formula; symmetry; system; functional; remark; result; experiment
ScV2O6; Cm; -; r2SCAN+U and HSE06; -; "high-frequency dielectric constant ε∞ 5.07; ε_ion 73.1; optical refractive index 2.25; linear birefringence 0.258; reflectance in the transparent region below the gap 0.148; optical polarizability 13.9 Å³ per formula unit"; -
ScPd2Sb; Pmmn; -; DFT (r2SCAN); -; Fermi-level density of states 0.12 per eV per atom; -
K3Bi5Cu2S10; Pnnm; -; r2SCAN+rVV10 shifted to the HSE06 gap; -; "static index of refraction (electronic only) 2.90; high-frequency dielectric constant ε∞ 8.40; index of refraction at 589 nm 3.26; long-wavelength birefringence 0.160; Δn(589 nm) 0.262; energy at which direct absorption first reaches 1 per micrometre 1.79 eV"; -
Rb2S3; Cmc21; electrons; r2SCAN with spin–orbit coupling; -; "S (900 K, doping 1e+18 cm⁻³) -632 uV/K; S (900 K, doping 1e+19 cm⁻³) -434 uV/K; S (900 K, doping 1e+20 cm⁻³) -242 uV/K; S (900 K, doping 1e+21 cm⁻³) -78 uV/K"; -
BiCdO3; R3; -; DFT (r2SCAN); -; cv at 298 K 0.287 J/g·K; -
alpha-quartz germanium dioxide; P3_121; 300 K; DFT (r2SCAN); -; "lattice contribution to the thermal conductivity 7.2 W/mK; isotopically pure lattice thermal conductivity 7.3 W/mK; lattice contribution to the thermal conductivity with 100 nm grains 4.9 W/mK; phonon thermal diffusivity 3.4 mm²/s; CV per unit volume 2.13 MJ/(m³ K); heat-capacity-weighted relative anharmonic linewidth (% of phonon frequency) 1.6"; GeO2 (P42/mnm): thermal conductivity 52.9 W/(m K) (film, 1100 nm, along c, 300 K, time-domain thermoreflectance)
silicon diselenide (SiSe2); I-42d; Se(i), in the growth regime where the defect forms most readily; r2SCAN+rVV10 with HSE06 band edges; further charges may be stable; formation energy with the Fermi level at midgap 1.25 eV; -
Ag3TaSe3S; R3m; -; r2SCAN+rVV10 shifted to the HSE06 gap; -; "theoretical offset of the absorption onset above the band gap 0.52 eV; energy at which direct absorption first reaches 10 per micrometre 3.21 eV; coefficient of direct absorption for 589 nm light 0.00 per μm; maximum theoretical PV efficiency for a 0.5-micrometer-thick absorber (direct absorption only) 3.5 %"; -
film of Mg(0001) [P6_3/mmc] on CaIn2P2(10-10) [P6_3/mmc], fit 2; -; -; r2SCAN+rVV10; -; "shortest nearest-neighbour distance across the interface 2.84 Å; interface dipole potential step ΔV 0.235 eV"; -
melt-quenched amorphous Si–Al–O–N (20.2 at.% Si, 19.4 at.% Al, 41.6 at.% O and 18.7 at.% N); -; -; r2SCAN+rVV10; a learned potential made the glass; "average Z*(Al) 2.77 e; average Z*(N) -2.17 e; average Z*(O) -1.88 e; average Z*(Si) 3.20 e"; -
Nb2Sn; Cmmm; in the Hf2Sn lattice; WC; -; N(E) within ~0.2 eV of EF 0.725 states/eV per atom; -
C12H8Cl2N2O4S; P-1; -; r2SCAN+rVV10; -; E_f -0.2 eV/atom; -
C9H13ClN2O2; P-1; -; r2SCAN+rVV10; -; energy offset between the first and second valence bands 0.22 eV; -
Ca3BeN2O; P4/mmm; -; DFT (r2SCAN); -; E_f -1.7 eV/atom; -
Er2HfS5; Pnma; Hf vacancy, in the growth that favours it most; r2SCAN with HSE06 band edges; further charges may be stable; "formation energy at the VBM for charge state +2 1.55 eV; formation energy at the VBM for charge state +1 2.23 eV; formation energy at the VBM for charge state 0 2.92 eV; formation energy at the VBM for charge state -2 5.20 eV; formation energy at the VBM for charge state -3 6.66 eV; formation energy at the VBM for charge state -4 7.97 eV"; -
Mg5Ga3; I4/mcm; -; DFT (r2SCAN); -; "ε1 at 633 nm -24; imaginary part of the dielectric function at 633 nm 19"; -